Calculated properties

1. TiMo3 (P4/mmm): r2SCAN meta-GGA lowest optical phonon at the zone centre (negative if imaginary) 147.8 cm⁻¹, mean linear thermal expansion coefficient at 300 K 5.862 10⁻⁶/K, mean Grüneisen parameter at 300 K 1.582, heat capacity at constant pressure at 300 K 94.56 J/(mol K), entropy at 298.15 K 111.48 J/(mol K)
2. tetragonal PdO: PET-OMAD-S (machine-learned potential) lowest optical phonon at the zone centre (negative if imaginary) 157.0 cm⁻¹, mean linear thermal expansion coefficient at 300 K 5.756 10⁻⁶/K, thermal expansion coefficient across the c axis at 300 K 5.237 10⁻⁶/K, thermal expansion coefficient along the c axis at 300 K 6.794 10⁻⁶/K, mean Grüneisen parameter at 300 K 1.028, heat capacity at constant pressure at 300 K 38.88 J/(mol K) [experiment: linear thermal expansion coefficient 6.7 10⁻⁶/K (tetragonal, along a, 293 to 1023 K), linear thermal expansion coefficient 7.7 10⁻⁶/K (tetragonal, along c, 293 to 1023 K), heat capacity 7.53 cal/(mol K) (298 K)]
3. Ag$_2$Se (P2$_1$2$_1$2$_1$): DFT (PBEsol) lowest optical phonon at the zone centre (negative if imaginary) 30.34 cm⁻¹, mean linear thermal expansion coefficient at 300 K 18.67 10⁻⁶/K, mean Grüneisen parameter at 300 K 1.788, heat capacity at constant pressure at 300 K 75.30 J/(mol K), entropy at 298.15 K 142.68 J/(mol K) [experiment: linear thermal expansion coefficient 35.4 10⁻⁶/K (α, orthorhombic, 298 K), heat capacity 81.76 J/(mol K) (298 K), standard entropy 150.7 J/(mol K) (orthorhombic, 298 K)]
4. Sr$_2$HgGe (Fm-3m): r2SCAN meta-GGA lowest optical phonon at the zone centre (negative if imaginary) 57.60 cm⁻¹, mean linear thermal expansion coefficient at 300 K 17.96 10⁻⁶/K, mean Grüneisen parameter at 300 K 1.479, heat capacity at constant pressure at 300 K 100.40 J/(mol K), entropy at 298.15 K 194.48 J/(mol K)
5. IrCuAl$_6$ (P4/mmm): DFT (PBEsol) lowest optical phonon at the zone centre (negative if imaginary) 82.84 cm⁻¹, mean linear thermal expansion coefficient at 300 K 16.64 10⁻⁶/K, mean Grüneisen parameter at 300 K 2.506, heat capacity at constant pressure at 300 K 189.04 J/(mol K), entropy at 298.15 K 233.12 J/(mol K)
6. In3GaAl2Sb6 (Pmm2): DFT (PBEsol) lowest optical phonon at the zone centre (negative if imaginary) 35.23 cm⁻¹, mean linear thermal expansion coefficient at 300 K 4.431 10⁻⁶/K, mean Grüneisen parameter at 300 K 0.512, heat capacity at constant pressure at 300 K 284.8 J/(mol K), entropy at 298.15 K 481.9 J/(mol K)
7. Sc$_2$O$_2$S (P-3m1): r2SCAN meta-GGA lowest optical phonon at the zone centre (negative if imaginary) 197.1 cm⁻¹, mean linear thermal expansion coefficient at 300 K 8.719 10⁻⁶/K, thermal expansion coefficient across the c axis at 300 K 8.198 10⁻⁶/K, thermal expansion coefficient along the c axis at 300 K 9.762 10⁻⁶/K, mean Grüneisen parameter at 300 K 1.599, heat capacity at constant pressure at 300 K 101.25 J/(mol K)
8. ScYN$_2$ (P2/m): PET-OMAD-S (machine-learned potential) lowest optical phonon at the zone centre (negative if imaginary) 133.5 cm⁻¹, mean linear thermal expansion coefficient at 300 K 9.983 10⁻⁶/K, mean Grüneisen parameter at 300 K 1.983, heat capacity at constant pressure at 300 K 81.56 J/(mol K), entropy at 298.15 K 76.48 J/(mol K)
9. Ru$_2$GaAl (P4/mmm): DFT (PBEsol) lowest optical phonon at the zone centre (negative if imaginary) 146.9 cm⁻¹, mean linear thermal expansion coefficient at 300 K 8.761 10⁻⁶/K, mean Grüneisen parameter at 300 K 2.031, heat capacity at constant pressure at 300 K 94.88 J/(mol K), entropy at 298.15 K 114.72 J/(mol K)
10. HfB (Cmcm): PET-OMAD-S (machine-learned potential) lowest optical phonon at the zone centre (negative if imaginary) 148.0 cm⁻¹, mean linear thermal expansion coefficient at 300 K 4.979 10⁻⁶/K, mean Grüneisen parameter at 300 K 1.004, heat capacity at constant pressure at 300 K 39.80 J/(mol K), entropy at 298.15 K 45.32 J/(mol K)
11. WMo$_2$Cr (P4/mmm): DFT (PBEsol) lowest optical phonon at the zone centre (negative if imaginary) 147.2 cm⁻¹, mean linear thermal expansion coefficient at 300 K 5.260 10⁻⁶/K, thermal expansion coefficient across the c axis at 300 K 5.590 10⁻⁶/K, thermal expansion coefficient along the c axis at 300 K 4.598 10⁻⁶/K, mean Grüneisen parameter at 300 K 1.671, heat capacity at constant pressure at 300 K 95.16 J/(mol K)
12. AlBNP (Pmc2$_1$): DFT (PBEsol) lowest optical phonon at the zone centre (negative if imaginary) 160.1 cm⁻¹, mean linear thermal expansion coefficient at 300 K 3.799 10⁻⁶/K, mean Grüneisen parameter at 300 K 0.819, heat capacity at constant pressure at 300 K 65.20 J/(mol K), entropy at 298.15 K 49.64 J/(mol K)
13. marcasite FeTe2 (Pnnm): DFT (PBEsol) lowest optical phonon at the zone centre (negative if imaginary) 114.3 cm⁻¹, mean linear thermal expansion coefficient at 300 K 9.124 10⁻⁶/K, mean Grüneisen parameter at 300 K 1.591, heat capacity at constant pressure at 300 K 71.16 J/(mol K), entropy at 298.15 K 93.75 J/(mol K) [experiment: heat capacity 73.65 J/(mol K) (298.15 K, calorimetry), standard entropy 23.94 cal/(mol K) (ε, 298 K)]
14. W$_2$Cu (Fmmm): r2SCAN meta-GGA lowest optical phonon at the zone centre (negative if imaginary) 80.40 cm⁻¹, mean linear thermal expansion coefficient at 300 K 7.317 10⁻⁶/K, mean Grüneisen parameter at 300 K 2.013, heat capacity at constant pressure at 300 K 73.59 J/(mol K), entropy at 298.15 K 105.42 J/(mol K)
15. WN (Pnma): DFT (PBEsol) lowest optical phonon at the zone centre (negative if imaginary) 33.68 cm⁻¹, mean linear thermal expansion coefficient at 300 K 5.294 10⁻⁶/K, mean Grüneisen parameter at 300 K 1.915, heat capacity at constant pressure at 300 K 39.50 J/(mol K), entropy at 298.15 K 41.80 J/(mol K)
16. AlB$_5$N$_6$ (R3): PET-OMAD-S (machine-learned potential) lowest optical phonon at the zone centre (negative if imaginary) 344.7 cm⁻¹, mean linear thermal expansion coefficient at 300 K 2.119 10⁻⁶/K, mean Grüneisen parameter at 300 K 0.792, heat capacity at constant pressure at 300 K 122.8 J/(mol K), entropy at 298.15 K 59.63 J/(mol K)
17. monoclinic Ag$_2$CO$_3$: r2SCAN meta-GGA lowest optical phonon at the zone centre (negative if imaginary) 16.70 cm⁻¹, mean linear thermal expansion coefficient at 300 K 21.98 10⁻⁶/K, mean Grüneisen parameter at 300 K 1.355, heat capacity at constant pressure at 300 K 109.20 J/(mol K), entropy at 298.15 K 161.70 J/(mol K) [experiment: heat capacity 26.8 cal/(mol K) (298 K), standard entropy 167.4 J/(mol K) (298 K)]
18. Au$_3$NbSe$_2$Te$_2$ (Cmm2): DFT (PBEsol) lowest optical phonon at the zone centre (negative if imaginary) 36.65 cm⁻¹, mean linear thermal expansion coefficient at 300 K 8.692 10⁻⁶/K, mean Grüneisen parameter at 300 K 0.637, heat capacity at constant pressure at 300 K 193.04 J/(mol K), entropy at 298.15 K 348.16 J/(mol K)
19. rutile MgF2 (P42/mnm): DFT (PBEsol) lowest optical phonon at the zone centre (negative if imaginary) 83.36 cm⁻¹, mean linear thermal expansion coefficient at 300 K 9.653 10⁻⁶/K, thermal expansion coefficient across the c axis at 300 K 7.845 10⁻⁶/K, thermal expansion coefficient along the c axis at 300 K 13.27 10⁻⁶/K, mean Grüneisen parameter at 300 K 0.948, heat capacity at constant pressure at 300 K 61.23 J/(mol K) [experiment: linear thermal expansion coefficient 11 10⁻⁶/K (295 K, compiled room-temperature measurements), linear thermal expansion coefficient 9.5 10⁻⁶/K (in the basal plane, 293 K), linear thermal expansion coefficient 13.54 10⁻⁶/K (sellaite, along c, 298 K), Grüneisen parameter 1.211 (rutile, 293 K, using Hill average bulk modulus, pulse ultrasonic), heat capacity 61.6 J/(mol K) (298 K)]
20. Li$_2$AgSn (F-43m): PET-OMAD-S (machine-learned potential) lowest optical phonon at the zone centre (negative if imaginary) 126.1 cm⁻¹, mean linear thermal expansion coefficient at 300 K 22.54 10⁻⁶/K, mean Grüneisen parameter at 300 K 1.582, heat capacity at constant pressure at 300 K 94.16 J/(mol K), entropy at 298.15 K 132.20 J/(mol K)
21. Al$_3$P$_2$As (Imm2): PET-OMAD-S (machine-learned potential) lowest optical phonon at the zone centre (negative if imaginary) 102.0 cm⁻¹, mean linear thermal expansion coefficient at 300 K 3.054 10⁻⁶/K, mean Grüneisen parameter at 300 K 0.429, heat capacity at constant pressure at 300 K 127.44 J/(mol K), entropy at 298.15 K 143.04 J/(mol K)
22. β-Ga$_2$O$_3$: DFT (PBEsol) lowest optical phonon at the zone centre (negative if imaginary) 105.6 cm⁻¹, mean linear thermal expansion coefficient at 300 K 5.080 10⁻⁶/K, mean Grüneisen parameter at 300 K 0.875, heat capacity at constant pressure at 300 K 93.55 J/(mol K), entropy at 298.15 K 89.95 J/(mol K) [experiment: linear thermal expansion coefficient 7 10⁻⁶/K, heat capacity 91.8 J/(mol K) (298 K), standard entropy 20.31 cal/(mol K) (β, 298 K)]
23. half-Heusler LiMgSb (F-43m): DFT (PBEsol) lowest optical phonon at the zone centre (negative if imaginary) 219.2 cm⁻¹, mean linear thermal expansion coefficient at 300 K 15.75 10⁻⁶/K, mean Grüneisen parameter at 300 K 1.163, heat capacity at constant pressure at 300 K 69.96 J/(mol K), entropy at 298.15 K 93.42 J/(mol K)
24. Y$_2$SSe$_2$ (Immm): DFT (PBEsol) lowest optical phonon at the zone centre (negative if imaginary) 91.98 cm⁻¹, mean electronic relative permittivity 7.391, mean linear thermal expansion coefficient at 300 K 9.612 10⁻⁶/K, mean Grüneisen parameter at 300 K 0.858, heat capacity at constant pressure at 300 K 119.35 J/(mol K), entropy at 298.15 K 179.75 J/(mol K)
25. WC-type MoN: r2SCAN meta-GGA lowest optical phonon at the zone centre (negative if imaginary) 495.9 cm⁻¹, mean linear thermal expansion coefficient at 300 K 7.345 10⁻⁶/K, thermal expansion coefficient across the c axis at 300 K 6.064 10⁻⁶/K, thermal expansion coefficient along the c axis at 300 K 9.908 10⁻⁶/K, mean Grüneisen parameter at 300 K 2.408, heat capacity at constant pressure at 300 K 41.58 J/(mol K)
26. Rh$_3$Cu (P4/mmm): PET-OMAD-S (machine-learned potential) lowest optical phonon at the zone centre (negative if imaginary) 131.2 cm⁻¹, mean linear thermal expansion coefficient at 300 K 8.861 10⁻⁶/K, mean Grüneisen parameter at 300 K 2.225, heat capacity at constant pressure at 300 K 95.16 J/(mol K), entropy at 298.15 K 120.92 J/(mol K)
27. CuInSTe (I2$_1$2$_1$2$_1$): DFT (PBEsol) lowest optical phonon at the zone centre (negative if imaginary) 56.29 cm⁻¹, mean linear thermal expansion coefficient at 300 K 7.078 10⁻⁶/K, mean Grüneisen parameter at 300 K 0.822, heat capacity at constant pressure at 300 K 95.04 J/(mol K), entropy at 298.15 K 155.68 J/(mol K)
28. AuPd (P-6m2): DFT (PBEsol) lowest optical phonon at the zone centre (negative if imaginary) 65.53 cm⁻¹, mean linear thermal expansion coefficient at 300 K 11.74 10⁻⁶/K, thermal expansion coefficient across the c axis at 300 K 12.75 10⁻⁶/K, thermal expansion coefficient along the c axis at 300 K 9.707 10⁻⁶/K, mean Grüneisen parameter at 300 K 2.573, heat capacity at constant pressure at 300 K 50.64 J/(mol K)
29. marcasite FeS2 (Pnnm): DFT (PBEsol) lowest optical phonon at the zone centre (negative if imaginary) 209.0 cm⁻¹, mean linear thermal expansion coefficient at 300 K 7.181 10⁻⁶/K, mean Grüneisen parameter at 300 K 1.457, heat capacity at constant pressure at 300 K 60.90 J/(mol K), entropy at 298.15 K 50.58 J/(mol K) [experiment: heat capacity 62 J/(mol K) (marcasite), standard entropy 53.91 J/(mol K) (298.15 K, evaluated compilation); FeS2 (Pa-3): Grüneisen parameter 1.5 (at normal volume (V/V0 = 1)); FeS2 (pyrite, Pa-3): linear thermal expansion coefficient 9.13 10⁻⁶/K (313 K)]
30. MgSe (R3m): DFT (PBEsol) lowest optical phonon at the zone centre (negative if imaginary) 47.46 cm⁻¹, mean linear thermal expansion coefficient at 300 K 5.114 10⁻⁶/K, mean Grüneisen parameter at 300 K 0.504, heat capacity at constant pressure at 300 K 46.10 J/(mol K), entropy at 298.15 K 65.76 J/(mol K) [experiment: MgSe (phase not stated): standard entropy 62.8 J/(mol K) (298 K); MgSe (rock salt, Fm-3m): heat capacity 47.98 J/(mol K) (298 K)]
31. Lu3ZrO (Pm-3m): DFT (PBEsol) lowest optical phonon at the zone centre (negative if imaginary) 100.8 cm⁻¹, mean linear thermal expansion coefficient at 300 K 10.88 10⁻⁶/K, mean Grüneisen parameter at 300 K 1.453, heat capacity at constant pressure at 300 K 123.25 J/(mol K), entropy at 298.15 K 194.70 J/(mol K)
32. BaBe$_2$N$_2$ (I4/mcm): r2SCAN meta-GGA lowest optical phonon at the zone centre (negative if imaginary) 88.88 cm⁻¹, mean linear thermal expansion coefficient at 300 K 8.634 10⁻⁶/K, thermal expansion coefficient along the c axis at 300 K 26.68 10⁻⁶/K, mean Grüneisen parameter at 300 K 1.272, heat capacity at constant pressure at 300 K 81.00 J/(mol K), entropy at 298.15 K 85.00 J/(mol K)